Calculated properties

PET-OMAD-S (machine-learned potential) gives LiHgP (space group #216) an energy of formation of -0.33 eV/atom.
rev-vdW-DF2 gives a free-standing 2D crystal of α-germanium selenide (3 layers) (remark: doubtful) a cleavage energy of 0.46 J/m2.
r2SCAN meta-GGA predicts that LiTi2Pt3As3 (space group P3m1) has a density of 9.58 g/cm³, an energy above competing phases of 70 meV/atom, a cohesive energy of 4.89 eV/atom and a states at Fermi level of 0.28 per eV per atom.
r2SCAN+rVV10 gives RbZn2(BO3)F2 (space group #155) a bulk modulus of 40 GPa.
r2SCAN meta-GGA predicts that CsTl2F3 (space group #144) has a volume of 25.9 Å³/atom.
PBE+D4 predicts that B3 beryllium sulfide (at 6 GPa) has a mean electron mass of 0.35 m_e.
HSE06 hybrid DFT gives a free-standing 2D crystal of ordered InSe0.5S0.5 (two layers, turned 180°, Se over a hollow) a calculated smallest direct gap of 2.000 eV.
WC predicts that half-Heusler NbCoSb (space group #216) has a density of states within about 0.2 eV of the Fermi level of 1.513 states/eV per atom and a mean Fermi velocity of 2.105 10⁵ m/s.
GFN1-xTB (tight binding) gives aluminum arsenide (AlAs) (+1% uniaxial strain along [001]) a volume of 21.8 Å³/atom. Measurements on unstrained AlAs (F-43m) find a volume of 22.67 Å³/atom (diffraction).
r2SCAN meta-GGA predicts that AgIr2S4 (space group #227) has a width of the hyperbolic range of photon energy of 0.00 eV, a chroma C* of 6, a lightness L* of 62, a redness a* of 0.00, a yellowness b* of -6 and a least plasma energy over polarisations of 2.10 eV.
DFT (PBE) gives GdMgAgZn (space group F-43m) a volume of 21.3 Å³/atom.
DFT-LDA predicts that ordered Hf0.25Zr0.75N (space group #187) has a density of states within about 0.2 eV of the Fermi level of 0.290 states/eV per atom.
a calculation of effective masses (r2SCAN on HSE06's structure, without spin-orbit coupling) gives antifluorite potassium oxide a mean hole mass of 5.71 mₑ, a density-of-states mass of the electrons of 0.42 mₑ, an electron mass in the lightest direction of 0.42 mₑ, an electron mass in the heaviest direction of 0.42 mₑ, an electrons' distance to the next band at their edge of 3.76 eV and a density-of-states mass of the holes of 23.13 mₑ.
r2SCAN meta-GGA predicts that Chevrel-phase lanthanum molybdenum sulfide has a density of 5.71 g/cm³, an energy above competing phases of -62 meV/atom, a cohesive energy of 5.21 eV/atom and a states at Fermi level of 0.46 per eV per atom.
r2SCAN meta-GGA predicts that Cs3Ta2Te6 (space group #38) has a volume of 44.1 Å³/atom.
r2SCAN meta-GGA gives hcp cadmium (space group #194) (+1.6% uniaxial strain along [0001]) (remark: without LO-TO splitting) a top optical phonon of 78 cm-1.
HSE06 with spin-orbit coupling gives cubic antiperovskite Ba3SnO a band gap by HSE06 with spin-orbit coupling of 0.00 eV, an inversion energy by HSE06 (negative if inverted) of -0.44 eV and a topological band gap by HSE06 of 0.00 eV.
r2SCAN meta-GGA gives WCo3B2 (space group #166) a largest atomic moment of 0.65 μB, a magnetisation of 0.00 T, a size of the spin polarisation at Fermi level of 0.0 % and a lead of parallel spins over the best other order of -10 meV per magnetic atom.
VASP (PBEsol with hybrid band edges) predicts that MoS2:Nb (N_Nb = 10^19 cm⁻³, T_growth = 1100 °C, anion share = 0.7) has a log10 of the holes per cm³ of 17.83, an acceptor level of 0.177 eV, a log10 of the solubility per cm³ of 20.48 and a supersaturation of -0.883 eV.
r2SCAN+rVV10 gives BaTh2Se4S2 (space group #71) a share of sunlight that a flat surface absorbs of 62 %, a plasmonic quality −ε1/ε2 at 633 nm of 0.00 and a reflectance at 633 nm of 39 %.
r2SCAN+U predicts that RaBaFeWO6 (space group #131) has a density of 8.35 g/cm³ and an energy above competing phases of 4 meV/atom.
MACE-MPA-0 (machine-learned potential) gives Y2AlGaO6 (space group #146) a lowest optical phonon at the zone centre (negative if imaginary) of 112.4 cm⁻¹.
r2SCAN meta-GGA predicts that SrCuCrF7 (space group #15) (remark: the magnetic order is undecided) has a largest atomic moment of 2.36 μB, a magnetisation of 0.00 T and a lead of parallel spins over the best other order of -11.9 meV per magnetic atom.
the Wannier-Mott model (on r2SCAN's masses and permittivity) gives Cu2HgBr2 (space group I4/mmm) a radius of the exciton by the Wannier-Mott model of 12.2 Å and a binding energy of the exciton by the Wannier-Mott model of 0.113 eV.